Calculated properties

crystal; symmetry; system; measured; theory; remark; result
NiPtCuIn; F-43m; -; -; r2SCAN meta-GGA; -; "absorptive part of the interband relative permittivity at 3 eV 8.3; absorptive part of the interband relative permittivity at 5 eV 8.5"
ordered Hf0.5Zr0.5O2; P-1; O vacancy, crystallographic site 2i, (x, y, z) = (0.43, 0.17, 0.34); -; HSE06 hybrid DFT; further charges may be stable; "zero-phonon line for hole capture in charge state +1 3.63 eV; Franck-Condon shift d_FC for capture of a hole by a center of charge +1 1.21 eV; average phonon energy for hole capture in charge state +1 52 meV; lower-bound Huang-Rhys factor for capture of a hole by the defect with charge +1 23.1; classical energy barrier for hole capture by multiphonon emission at charge +1 1.22 eV; emission maximum assuming radiative hole capture by a center of charge +1 2.42 eV"
HfNbIn2; P4/mmm; -; -; r2SCAN meta-GGA; -; "average Bader volume of Hf 16.7 Å^3; average Bader volume of Nb 19.8 Å^3; average Bader volume of In 22.4 Å^3"
Cs6Au3HBr2; C2/m; -; -; r²SCAN+rVV10; -; "hull distance 82 meV per atom; atomization energy per atom 2.60 eV per atom; ρ 4.89 g/cc; DFT+SOC formation energy -0.782 eV per atom"
SnMoO4; I4_1md; neutral Sn vacancy, Sn-rich growth conditions; -; r2SCAN meta-GGA; -; defect formation energy 2.37 eV
TlSrPS4; Pnma; -; -; r²SCAN+rVV10; -; "elastic stiffness constant C44 15.0 GPa; elastic stiffness constant C55 21.7 GPa; elastic stiffness constant C66 8.2 GPa"
ScGaTi2Ta2O12; Cmm2; -; -; r2SCAN meta-GGA; -; net magnetic moment μ 0.00 μ_B/atom
MoPtPdNi; P4mm; (110) surface, 7.7 Å thin film; -; DFT (PBEsol); -; electronic DOS in a window of about ±0.2 eV centered on the Fermi energy 1.218 states/eV per atom
BaSrZnP2; Cmc2_1; -; -; r²SCAN and r²SCAN+rVV10; -; "ε_∞ 8.71; ionic dielectric constant 8.61; index of refraction 2.95; n_max − n_min 0.044; sub-bandgap reflectance 0.244; high-frequency polarizability α_∞ 22.8 Å³ per formula unit"
lanthanum sulfochloride; F-43m; (110) surface; -; r²SCAN+rVV10; -; surface ionization energy 5.66 eV
Rb2SrU2O7; I4/mmm; -; -; r²SCAN+U shifted to the HSE06 gap; -; "n_⊥c (λ = 589 nm) 1.91; refractive index along the c axis at 589 nm 1.98"
triboron silicide; Imma; P-on-Si substitution, 8i site at (0.23, 0.25, 0.56), under the growth conditions most favorable for the defect; -; r²SCAN with HSE06 band edges; further charges may be stable; "E_form at the VBM (q = +1) 0.15 eV; E_form at the VBM (q = 0) 1.74 eV"
SrMnIrP2; I-4m2; -; -; r²SCAN + spin-orbit coupling; -; "magnetocrystalline anisotropy coefficient -9.24 MJ/m³; magnetocrystalline energy -5.4 meV per magnetic atom"
Li2AuTl; F-43m; -; volume 17.56 Å³/atom (diffraction); r2SCAN meta-GGA; -; volume per atom 17.8 Å³/atom
Ti3TaIn2; P-3m1; -; -; r2SCAN meta-GGA; -; N(E_F) including spin-orbit coupling 0.72 per eV per atom
In3Al2P5; C2/m; +2.4% biaxial strain in the (001) plane, other dimensions held; In3Al2P5 (alloy, P63mc): band gap 2.23 eV (nanostructure, 300 K, photoluminescence); DFT-LDA; -; calculated E_gap 0.00 eV